Simulation summary

Within r2SCAN, B3MoNiW2 in Cmcm is found to have an interband contribution to ε_2 at 3 eV of 16 and an interband contribution to ε_2 at 5 eV of 14. C4H6O3 in P21/c was studied in r2SCAN+rVV10 shifted to the HSE06 gap, where its RI (long-wavelength limit) equals 1.60, its high-frequency relative permittivity equals 2.54, its refractive index n (λ = 589 nm) equals 1.61, its optical anisotropy Δn in the long-wavelength limit equals 0.044, its birefringence at a wavelength of 589 nm equals 0.048 and its Abbe number V_d equals 60. Within r2SCAN with HSE06 band edges, Mg on Al's site in Al2MoO6 in P42/mnm (in the growth that favours it most) (remark: further charges may be stable) is found to have a formation energy with the Fermi level at midgap of 1.11 eV. Electron carriers in CaC2-type strontium carbide was studied in r2SCAN+SOC, where its thermopower at 600 K for a doping level of 1e+18 cm⁻³ equals -567 μV/K, its thermopower at 600 K for a doping level of 1e+19 cm⁻³ equals -370 μV/K, its thermopower at 600 K for a doping level of 1e+20 cm⁻³ equals -183 μV/K and its thermopower at 600 K for a doping level of 1e+21 cm⁻³ equals -54 μV/K. The H_i^0 defect in C2Zr3 in R-3m (supercell of 35 atoms) was studied in LAK, where its near-Fermi-level density of states (DOS, window half-width ≈ 0.4 eV) equals 0.469 states/eV per atom. Within r2SCAN, AgCu2In3La3 in P-62m is found to have a formation energy per atom of -0.47 eV/atom. Within r2SCAN, BaP10Si7 in P1 (at a temperature of 300 K) is found to have a κ_lat of 4.7 W m⁻¹ K⁻¹, a lattice thermal conductivity κ_l in the absence of isotopic disorder of 4.7 W m⁻¹ K⁻¹, a phonon thermal conductivity κ_ph in grains of size 100 nm of 2.6 W m⁻¹ K⁻¹, a lattice thermal diffusivity (D_lat) of 2.9 mm²/s, a volumetric heat capacity at constant volume of 1.65 MJ/(m³ K) and a heat-capacity-weighted phonon–phonon linewidth in per cent of frequency of 0.70. Within PBEsol, rock-salt gallium telluride in Fm-3m (under uniaxial strain of +0.5% in the [110] direction) is found to have a near-Fermi-level density of states (DOS, window half-width ≈ 0.2 eV) of 0.386 states/eV per atom, an average v_F of 11.77 10⁵ m/s, a total energy per atom referenced to zero strain of 0.055 meV atom⁻¹ and a longitudinal stress in uniaxial tension (+) or compression (−) of 0.232 GPa. The V_As defect in rhodium diarsenide in P21/c (Wyckoff position 4e at (0.34, 0.63, 0.13)) was studied in r2SCAN with HSE06 band edges, where its trap level E_t − E_v (0/-1) equals 0.44 eV and its trap depth E_c − E_t (0/-1) equals 0.28 eV. Electron carriers in BiO6Y3 in R-3 was studied in r2SCAN+SOC (remark: The electrons are so heavy that they may hop rather than move in bands, which the calculation assumes), where its maximum PF/τ at 300 K equals 5.9 ×10¹⁰ W/(m K² s), its maximum PF/τ at 600 K equals 4.1 ×10¹⁰ W/(m K² s) and its maximum PF/τ at 900 K equals 3.0 ×10¹⁰ W/(m K² s). ordered Zr0.75Ti0.25 in Cmcm was studied in r2SCAN, where its Zr 4d partial density of states at the Fermi level per eV per Zr atom equals 0.65 and its Ti 3d partial density of states at the Fermi level per eV per Ti atom equals 0.93. Within HSE06, Cl6Cs2LiTi in Immm is found to have a calculated bandgap of 2.56 eV. CrCuF5 in C2/m was studied in r2SCAN+U, where its largest on-site spin moment (sphere-integrated) equals 2.39 μB. Within r2SCAN, Nd4S12Si3 in R3c (at a temperature of 300 K) is found to have a median group velocity of heat-carrying phonons along the direction of highest thermal conductivity of 1.5 km s⁻¹ and a median relaxation time of heat-carrying phonons along the highest-κ direction of 3.2 ps. Within r2SCAN, AlCa3Mg2 in P4/mmm is found to have a formation energy per atom of -0.12 eV/atom. Within PBEsol, AgLa2NaTe4 in P2/m is found to have a θ_D^el of 162.7 K. Within derived from the RPA on the volume (on r2SCAN's orbitals), Ir7Re2Ru3 in Amm2 is found to have a density (RPA) of 19.79 g/cm³. Within r2SCAN+rVV10, Ac5GaTe8 in I-4 is found to have a volume of 35.1 A^3/atom. Within r2SCAN, Sc6Zn2Al in Immm is found to have a hyperbolic spectral bandwidth Δ(ħω) of 0.00 eV and an average interband dielectric loss factor ε″ over the 800–2500 nm band of 41. Within r2SCAN+D3(BJ), C4O6 in P21/c is found to have a volume of 10.9 A^3/atom. The (001) surface of Gd2Zn(SO4)2(TeO3)2 in P-1 (ending in half a plane of Zn over O) was studied in r2SCAN, where its vertical relaxation of surface zinc (negative towards the centre of the slab) equals -0.58 angstrom. Within r2SCAN, against HSE06's band edges, the Ni_i defect in ordered In0.5Al0.5N in Pmc21 is found to have a donor depth below E_c of 0.52 eV and a depth of the deepest CTL from the closest band edge of 1.02 eV. AmCu2La3O10Ra2 in Amm2 was studied in r2SCAN+U, where its nearest-neighbour Cu–O distance equals 1.95 angstrom, its nearest-neighbour Am–O distance equals 2.33 angstrom, its nearest-neighbour La–O distance equals 2.39 angstrom and its nearest-neighbour Ra–O distance equals 2.95 angstrom. Ga2MgSe3Te in C2 was studied in TASK, where its average electron effective mass equals 0.37 m0. Ga2In3Mg3 in C2/m was studied in r2SCAN, where its ρλ along the worst axis equals 12.4 ×10⁻¹⁶ Ω m². Within r2SCAN, AlF6LiYb in P-31c is found to have a calculated bandgap of 0.25 eV. Within r2SCAN+rVV10, AgCuCdGeSe2S2 in C2 is found to have a calculated bandgap of 0.42 eV. Within r2SCAN+rVV10 with HSE06 band edges, P6/mmm ThNi2(10-11) on Pm-3m Sr3BiN(100) (remark: this method failed a lab check: a barrier's change between two metals on one substrate) is found to have a Schottky barrier to the conduction band of 0.190 eV. Within r2SCAN, CdO6SnTl2 in R3 is found to have an energy above the hull (EAH) of 22 meV atom⁻¹, a cohesive energy of the solid of 3.75 eV/atom, a density of 8.99 g/cm³ and a formation energy with SOC of -1.172 eV/atom. Within r2SCAN+SOC, lithium yttrium iodide in C2 is found to have a spin splitting of the valence band of 0.00 meV and a conduction-band spin splitting of 0.00 meV. wurtzite gallium phosphide (+1.5% equibiaxial strain in (10-10)) was studied in r2SCAN+D3(BJ)-ATM (remark: without LO-TO splitting), where its highest phonon wavenumber at q = 0 (without LO–TO splitting) equals 366 cm-1. Experiment gives unstrained GaP (zinc blende, F-43m) a highest zone-centre phonon of 367 cm⁻¹ (Raman spectroscopy). Within r2SCAN with HSE06 band edges, the P_Si defect in BeCu2Se4Si in I-42m (growth conditions giving the lowest defect formation energy) is found to have an E_f(q = +1, E_F = E_VBM) of 1.48 eV, an E_f(q = 0, E_F = E_VBM) of 2.10 eV and an E_f(q = -1, E_F = E_VBM) of 3.07 eV.